Simulation summary

* NbNiRh (Amm2, No. 38): r²SCAN elastic constant (C11) 294 GPa, elastic constant (C12) 232 GPa, elastic constant (C13) 166 GPa, elastic constant (C22) 286 GPa, elastic constant (C23) 209 GPa, elastic constant (C33) 291 GPa
* Ba2Pt6GaGe (R-3m): r²SCAN elastic constant (C11) 181 GPa, elastic constant (C12) 94.7 GPa, elastic constant (C13) 79.4 GPa, elastic constant (C33) 156 GPa, elastic constant (C44) 17.2 GPa, elastic constant (C14) -9.7 GPa
* Ni2AlO4 (Fd-3m, No. 227): r²SCAN (remark: the magnetic order is undecided) magnetic moment 0.4 μB/atom
* C6FI2N3O6 (C2, No. 5), -2% [001] uniaxial strain: rVV10 energy relative to the unstrained cell 0.215 meV/atom, uniaxial stress, positive in tension -0.221 GPa
* Ca(SCN)2·4H2O (P3221, No. 154): r²SCAN (remark: signs depend on the cell's orientation) second-harmonic coefficient (d11) 0.28 pm/V
* Ga2SiO4F2 (Pnma, No. 62): r²SCAN energy above hull 0.0 meV/atom, cohesive energy 5.26 eV/atom, density 4.83 g/cm³
* Sc2BC2F (100) (Pnma, No. 62): r²SCAN surface energy 1.4 J/m2
* AgBS2 (R3c, No. 161): r²SCAN formation energy -0.4 eV/atom
* SrSc2O4 (Cmcm): SevenNet-l3i5 (machine-learned potential) formation energy -3.3 eV/atom
* Rb2Hg2PdBr8 (C2/m): r2SCAN+rVV10 nearest neighbours (Pd–Br) 2.45 Å, nearest neighbours (Hg–Br) 2.48 Å, nearest neighbours (Rb–Br) 3.48 Å
* Ti4WCo5 (P4/mmm, No. 123): r²SCAN elastic constant (C11) 288 GPa, elastic constant (C12) 117 GPa, elastic constant (C13) 125 GPa, elastic constant (C33) 287 GPa, elastic constant (C44) 101 GPa, elastic constant (C66) 102 GPa
* MgPt2Si2 (C2/m, No. 12): r²SCAN interband ε2 (0.5 eV) 17, interband ε2 (0.75 eV) 14, interband ε2 (1 eV) 17, interband ε2 (1.25 eV) 19, interband ε2 (1.5 eV) 19, interband ε2 (2 eV) 15
* Sr2Mg6Zn3 (P-62m, No. 189): r²SCAN wavelength (dip in reflectance) 460 nm, reflectance (dip in reflectance) 62 %
* ZnGaN2 (P-4m2, No. 115): GGA-PBEsol volume 11 Å³/atom
* cesium tribromocuprate(II) (C2221, No. 20): r2SCAN+rVV10 gap slope with pressure -143 meV/GPa, theoretical gap slope with log volume 2.55 eV, theoretical least direct gap slope with log volume 2.19 eV, log moment slope with log volume 0.34, hydrostatic bulk modulus 17.9 GPa
* NiB3 (I4/mmm, No. 139): r²SCAN magnetic moment 0.0 μB/atom
* In5AsSb4 (I-4m2, No. 119): rev-vdW-DF2 (remark: doubtful: it includes the strain energy of another functional's geometry) formation energy -0.1 eV/atom
* Na2BaGeTe4 (I-42m, No. 121): r2SCAN+rVV10 shifted to the HSE06 gap theoretical onset above band gap 1.12 eV, onset of direct absorption at 10 per μm 2.47 eV, direct absorption at 589 nm 2.0 per μm, efficiency of an ideal solar cell 0.5 μm thick by direct absorption 9.2 %
* Sr2In3Bi3 (Pmmm, No. 47): r2SCAN+rVV10 bulk modulus 41 GPa
* MgAl2Si2 (P-3m1, No. 164): HSE06+SOC undoped Seebeck coefficient with scattering by density of states (300 K) -20 μV/K, undoped Seebeck coefficient with scattering by density of states (600 K) -27 μV/K, undoped Seebeck coefficient with scattering by density of states (900 K) -32 μV/K
* Ba2Cd(HPO4)2(H2PO4)2 (011) (P21/c, No. 14), terminated by H (out of BaHO2), with BaO2 (out of BaHO2) and HO beneath: r²SCAN outer atoms move out from slab middle (H) -0.02 Å
* Ho3Ag4Sn4 (Immm): r²SCAN colour CIELAB (L*) 75, colour CIELAB (a*) 1, colour CIELAB (b*) -2, colour CIELAB (C*) 2
* silicon dioxide (P6322, No. 182), Re substitutional on Si (Re_{Si}), 1 of 12 replaced: r²SCAN (remark: doubtful: the cell's symmetry or starting geometry may have kept it from a lower structure) mean distance from the doped site to its 4 nearest neighbours 1.895 Å
* V3FeRu2 (P4/mmm): r²SCAN resistivity times mean free path along worst axis 14.6 ×10⁻¹⁶ Ω m², spin polarisation of current -15 %
* Cu2HgSnTe2Se2 (C2, No. 5): r²SCAN density 6.51 g/cm³, energy above competing phases 22 meV/atom, cohesive energy 2.89 eV/atom
* rutile-like cobalt(II) dicyanamide, Se substitutional on N (Se_{N}) (next to 1 C), 1 of 24 replaced: EV93 net spin moment of the cell 5.003 μB, largest spin moment on one atom 1.582 μB
* B4N3As (P3m1, No. 156): GFN1-xTB (tight binding) volume 8 Å³/atom
* CsRbMgCdSb2 (Pmm2), 1 + 1 superlattice: GGA-PBEsol (remark: doubtful: the gap is so narrow that the bands may be inverted) hole mass (harmonic mean over directions) 0.362 m_e
* F-43m AlP(110) on I4/mmm Ba2SnO4(001): r2SCAN+rVV10 with HSE06 band edges valence offset (film less substrate) 0.918 eV, conduction offset (film less substrate) -1.24 eV
* Ba2In4GaAl3 (P-4m2, No. 115): r²SCAN resistivity times mean free path along worst axis 88.8 ×10⁻¹⁶ Ω m²
* Fe2ZrAl (Fm-3m, No. 225): r²SCAN reflectance (450 nm) 50 %, reflectance (550 nm) 42 %, reflectance (633 nm) 51 %, reflectance (650 nm) 51 %
* ScNi (Pm-3m, No. 221): LAK volume 16 Å³/atom [experimental value: volume = 15.94 Å³/atom (diffraction)]